First-principles data

r²SCAN+rVV10 predicts that PdSiTe3 in No. 12 has a mean Pd Bader volume of 22.5 Å³, a mean Si Bader volume of 16.4 Å³ and a mean Te Bader volume of 36.7 Å³.
r2SCAN meta-GGA gives NiZrBC in No. 129 an a-axis plasma energy of 4.2 eV and a ħω_p,c of 5.6 eV.
r²SCAN+rVV10 gives C8H6MoO3 in P21/c an EFG tensor eigenvalue V_zz for Mo of 2.51 ×10²¹ V/m², a η_Q(Mo) of 0.77, an abs(C_Q) for Mo of 1.33 MHz and a highest NQR transition frequency for Mo of 0.367 MHz.
When KInSe2 (C2/c) is measured, the band gap is 2.71 eV (film, UV/visible spectroscopy). an optimally tuned hybrid with spin-orbit coupling gives potassium indium selenide (KInSe2) in No. 15 (structure from r2SCAN with the rVV10 vdW correction) a theoretical band gap E_g of 3.18 eV.
r²SCAN+rVV10 predicts that TlSb3F18 in No. 147 has a Sb–F nearest-neighbor distance of 1.85 Å and a Tl–F nearest-neighbor distance of 2.22 Å.
SCAN gives sodium lutetium oxide (NaLuO2) in No. 194 (pressurized to 4 GPa) an average volume per atom of 12.6 A^3/atom.
r²SCAN+U gives Ca2CoTaO6 in P21/m an average volume per atom of 11.6 A^3/atom.
r²SCAN+D3(BJ) gives the Pd2CaPAs(100) surface in No. 107 (8.4 Å thick layer) a surface energy σ of 1.26 J/m2.
r²SCAN+rVV10 shifted to the HSE06 gap predicts that intermetallic BaInBi in No. 156 has a n_∞ of 4.72, an ion-clamped dielectric constant of 22.3, an index of refraction at 589 nm of 3.99, a birefringence in the long-wavelength limit of 0.968, an optical birefringence at 589 nm of 0.794 and a photon energy at which the direct absorption coefficient reaches 1 μm⁻¹ of 0.69 eV.
r2SCAN meta-GGA predicts that intermetallic LaAg6Zn6 in No. 71 has a ρ × λ (worst axis) of 14.5 ×10⁻¹⁶ Ω m².
r2SCAN meta-GGA gives RhPt3Ge4 in Pm a C11 of 263 GPa, a C12 of 145 GPa, a C13 of 118 GPa, a C22 of 226 GPa, a C23 of 128 GPa and a C33 of 245 GPa.
r2SCAN meta-GGA gives intermetallic MnCuAuZn in No. 216 a Fermi-level DOS projected onto Mn 3d orbitals (per eV per Mn atom) of 0.48, a Fermi-level DOS projected onto Cu 3d orbitals (per eV per Cu atom) of 0.088, a Fermi-level DOS projected onto Au 5d orbitals (per eV per Au atom) of 0.068 and a Fermi-level DOS projected onto Zn 3d orbitals (per eV per Zn atom) of 0.007.
r²SCAN+rVV10 gives calcium cadmium antimonide (Ca2Cd2Sb3) in No. 12 an energy above the hull (EAH) of 9 meV per atom, an E_coh of 2.93 eV/atom, a mass density of 5.58 g/cm3 and a formation energy with SOC of -0.723 eV/atom.
PBEsol+U gives Eu2GeSe4 in P21 a static relative permittivity of 13.2.
r2SCAN meta-GGA gives intermetallic CuZn6Ga2 in No. 71 a real part of the dielectric constant at a wavelength of 633 nm of -15 and an imaginary part of the dielectric function at 633 nm of 13.
r²SCAN+rVV10 gives InAsSe in No. 12 a magnetic moment per atom of 0.00 μ_B/atom.
r²SCAN+rVV10 gives magnesium indium tin phosphide (MgIn3SnP5) in No. 4 a magnetic moment per atom of 0.00 μ_B/atom.
r²SCAN+rVV10 gives AgAlTeS in Cc an EFG tensor eigenvalue V_zz for Ag of 4.66 ×10²¹ V/m², a η_Q(Ag) of 0.42, an EFG tensor eigenvalue V_zz for Al of -0.57 ×10²¹ V/m², a η_Q(Al) of 0.53, an abs(C_Q) for Al of 2.02 MHz and a highest NQR transition frequency for Al of 0.577 MHz.
r²SCAN+U gives Mn3O4F2 in No. 2 a magnetic moment per atom of 0.00 μ_B/atom.
DFT-LDA gives scandium sulfide (Sc4S) in No. 166 a frequency of the lowest Γ-point optical mode (negative values denote imaginary frequencies) of 77.29 cm^-1.
r2SCAN meta-GGA gives intermetallic V7Fe6 in No. 166 a mean V Bader volume of 11.5 Å³ and a mean Fe Bader volume of 13.3 Å³.
HSE06 hybrid DFT predicts that calcium aluminum titanium nitride (CaAl2TiN4) in No. 166 has a theoretical direct band gap of 2.67 eV, a mass density of 3.71 g/cm3 and a ΔE vs. competing phases of 191 meV per atom.
DFT (PBEsol) gives MgLa2ZrO6 in R3 a formation energy of -3.36 eV/atom.
r²SCAN+rVV10 predicts that calcium telluride (Ca3Te2) in No. 166 has a shear modulus G of 15.9 GPa, an elastic modulus of 40.8 GPa, a lateral contraction ratio ν of 0.28, a mass density of 3.48 g/cm3, a bulk modulus under hydrostatic loading of 30.8 GPa and an A^U of 1.1.